Computed values

At the PBEsol+DMFT level, ordered RuGa<sub>0.5</sub>Al<sub>0.5</sub> in P4/mmm, No. 123 shows an electronic heat capacity coefficient γ of 4.830 mJ/(mol K²).

According to r2SCAN, Y<sub>7</sub>Te in Cmcm, No. 63 has an energy above hull of 20 meV/atom, a cohesive energy of 4.26 eV/atom, a states at Fermi level of 0.72 per eV per atom, an unenhanced Sommerfeld coefficient of 13.52 mJ/(mol K²), a density of 4.90 g/cm³ and a formation energy with spin-orbit coupling of -0.374 eV/atom.

At the r²SCAN+rVV10 level, CaLa4Y3Se8 in R-3m shows an energy above hull of 14 meV/atom, a cohesive energy of 5.55 eV/atom, a states at Fermi level of 0.55 per eV per atom, an unenhanced Sommerfeld coefficient of 20.8 mJ/(mol K²) and a density of 5.97 g/cm³.

According to r2SCAN, CuAlO(AsO<sub>4</sub>) in P2<sub>1</sub>/c, No. 14 has an isochoric heat capacity (50 K) of 20.8 J/(mol K), an isochoric heat capacity (100 K) of 56.8 J/(mol K), an isochoric heat capacity (200 K) of 107.2 J/(mol K), an isochoric heat capacity (298 K) of 138.4 J/(mol K), an isochoric heat capacity (600 K) of 178.4 J/(mol K) and an isochoric heat capacity (1000 K) of 191.2 J/(mol K).

According to r2SCAN, Co<sub>4</sub>Ir in I4/m, No. 87 has an energy above hull of 23 meV/atom, a cohesive energy of 5.18 eV/atom, a states at Fermi level of 0.72 per eV per atom, an unenhanced Sommerfeld coefficient of 8.45 mJ/(mol K²), a density of 12.06 g/cm³ and a formation energy with spin-orbit coupling of 0.022 eV/atom.

According to r2SCAN, Y<sub>2</sub>Cr<sub>2</sub>C<sub>3</sub> in C2/m, No. 12 has a vibrational entropy (50 K) of 7.0 J/(mol K), a vibrational entropy (100 K) of 31.5 J/(mol K), a vibrational entropy (200 K) of 88.2 J/(mol K), a vibrational entropy (298 K) of 137.9 J/(mol K), a vibrational entropy (600 K) of 243.6 J/(mol K) and a vibrational entropy (1000 K) of 329.0 J/(mol K).

At the r2SCAN level, Co<sub>3</sub>Rh<sub>4</sub> in I4/mmm, No. 139 shows an energy above hull of 60 meV/atom, a cohesive energy of 5.10 eV/atom, a states at Fermi level of 0.96 per eV per atom, an unenhanced Sommerfeld coefficient of 15.89 mJ/(mol K²) and a density of 10.87 g/cm³.

According to r2SCAN, LaPtAuAl5 in Imm2 has an energy above hull of 50 meV/atom, a cohesive energy of 4.65 eV/atom, a states at Fermi level of 0.28 per eV per atom, an unenhanced Sommerfeld coefficient of 5.36 mJ/(mol K²), a density of 7.30 g/cm³ and a formation energy with spin-orbit coupling of -0.782 eV/atom.

According to PBEsol+DMFT, Mg<sub>2</sub>RuAl in Cmcm, No. 63 has an electronic heat capacity coefficient γ of 3.956 mJ/(mol K²).

At the r2SCAN level, olivine Yb<sub>2</sub>ZnS<sub>4</sub> shows an energy above hull of 63 meV/atom, a cohesive energy of 4.18 eV/atom, a states at Fermi level of 0.30 per eV per atom, an unenhanced Sommerfeld coefficient of 4.90 mJ/(mol K²), a density of 5.51 g/cm³ and a formation energy with spin-orbit coupling of -1.736 eV/atom.

At the r²SCAN, quasi-harmonic to first order, at constant pressure, with the electrons' part, if any level, Sr2MgAg2 in C2/c shows a heat capacity at constant pressure at 300 K by r2SCAN of 127.0 J/(mol K).

At the r²SCAN+rVV10 level, a-(Nb<sub>2</sub>O<sub>5</sub>)<sub>0.449</sub>(TiO<sub>2</sub>)<sub>0.29</sub>(SiO<sub>2</sub>)<sub>0.101</sub>(TeO<sub>2</sub>)<sub>0.159</sub> (remark: a learned potential made the glass) shows a vibrational entropy at 300 K of 2.31 k_B per atom and a zero-point energy of 73.4 meV/atom.

At the r2SCAN level, Ca<sub>2</sub>CuAu<sub>3</sub>Ga<sub>4</sub> in P-4m2, No. 115 shows an energy above hull of 21 meV/atom, a cohesive energy of 3.51 eV/atom, a states at Fermi level of 0.40 per eV per atom, an unenhanced Sommerfeld coefficient of 9.4 mJ/(mol K²), a density of 8.59 g/cm³ and a formation energy with spin-orbit coupling of -0.563 eV/atom.

According to PBEsol+DMFT, Fe4PdAl5 in P4/mmm has an electronic heat capacity coefficient γ of 40.70 mJ/(mol K²).

At the r2SCAN level, K3CaIrO6 in R-3c shows an energy above hull of 26 meV/atom, a cohesive energy of 4.26 eV/atom, a states at Fermi level of 0.64 per eV per atom, an unenhanced Sommerfeld coefficient of 16.6 mJ/(mol K²), a density of 4.18 g/cm³ and a formation energy with spin-orbit coupling of -1.653 eV/atom.

At the PBEsol+DMFT level, PrMo2Si2C in P4/mmm (-2.25% biaxial strain in the (001) plane) shows an electronic heat capacity coefficient γ of 8.634 mJ/(mol K²).

At the r2SCAN level, Mo<sub>5</sub>B<sub>2</sub>As in I4/mcm, No. 140 shows an energy above hull of 53 meV/atom, a cohesive energy of 5.72 eV/atom, a states at Fermi level of 0.63 per eV per atom, an unenhanced Sommerfeld coefficient of 12.00 mJ/(mol K²) and a density of 9.33 g/cm³.

In experiments on Al (Fm-3m), the linear thermal expansion coefficient is 25 10⁻⁶/K, the Grüneisen parameter is 2.17 (fcc), the bulk modulus is 76 GPa (fcc, 298 K, from elastic constants), the heat capacity is 24.2 J/(mol K) (fcc, 273 to 373 K) and the volume is 16.41 Å³/atom (diffraction). According to first-order quasi-harmonic phonons in HSE06 (with r²SCAN's k-mesh correction), Al has a mean linear thermal expansion at 300 K by HSE06 of 20.73 10⁻⁶/K, a mean Grüneisen parameter at 300 K by HSE06 of 2.11, a thermal pressure coefficient at 300 K by HSE06 of 4.93 MPa/K, a Reuss bulk modulus at 300 K by HSE06 of 75.5 GPa, a heat capacity at constant pressure at 300 K by HSE06 of 24.0 J/(mol K) and a volume at 300 K with vibrations by HSE06 of 16.57 Å³ per atom.

According to r2SCAN, Ba<sub>3</sub>Pd<sub>2</sub>Au<sub>4</sub> in C2/m, No. 12 has an energy above hull of 24 meV/atom, a cohesive energy of 3.85 eV/atom, a states at Fermi level of 0.33 per eV per atom, an unenhanced Sommerfeld coefficient of 6.93 mJ/(mol K²), a density of 9.43 g/cm³ and a formation energy with spin-orbit coupling of -0.725 eV/atom.

At the r2SCAN level, V<sub>5</sub>Fe<sub>4</sub>Ru in P4/mmm, No. 123 shows an energy above hull of 104 meV/atom, a cohesive energy of 4.94 eV/atom, a states at Fermi level of 0.99 per eV per atom, an unenhanced Sommerfeld coefficient of 23.3 mJ/(mol K²) and a density of 7.55 g/cm³.

According to PBEsol+DMFT, CoPtCuAl<sub>6</sub> in P4mm, No. 99 has an electronic heat capacity coefficient γ of 11.115 mJ/(mol K²).

At the r2SCAN level, AcRh<sub>2</sub>Al<sub>5</sub> in Immm, No. 71 shows an energy above hull of 0.0 meV/atom, a cohesive energy of 4.86 eV/atom, a states at Fermi level of 0.40 per eV per atom, an unenhanced Sommerfeld coefficient of 7.44 mJ/(mol K²), a density of 6.24 g/cm³ and a formation energy with spin-orbit coupling of -0.817 eV/atom.

At the r2SCAN level, Ag3Au2In in C2/c shows an energy above hull of 95 meV/atom, a cohesive energy of 3.01 eV/atom, a states at Fermi level of 0.30 per eV per atom, an unenhanced Sommerfeld coefficient of 4.26 mJ/(mol K²), a density of 12.65 g/cm³ and a formation energy with spin-orbit coupling of -0.038 eV/atom.

At the PBEsol+DMFT level, WCo<sub>2</sub>Ni<sub>2</sub>Al<sub>5</sub> in R3m, No. 160 shows an electronic heat capacity coefficient γ of 20.18 mJ/(mol K²).